Simulation summary

When O-site As (As_O) in columbite TiO2 (sublattice concentration 1/32) is calculated with DD-RSH-CAM (remark: doubtful), the calculated width of the largest electronic gap close to EF is 2.004 eV. In the lab, TiO2 (Pbcn) shows a band gap of 3.18 eV (powder, nanostructure, valence-loss EELS and UV-VIS diffuse reflectance).

When a neutral Zr vacancy (V_Zr) in ordered Hf1.5Zr0.5CTe (space group #156) (32 atoms per supercell, pure elements as reference) is calculated with r²SCAN-L (remark: doubtful: it includes the strain energy of another functional's geometry), the E_form is 3.43 eV.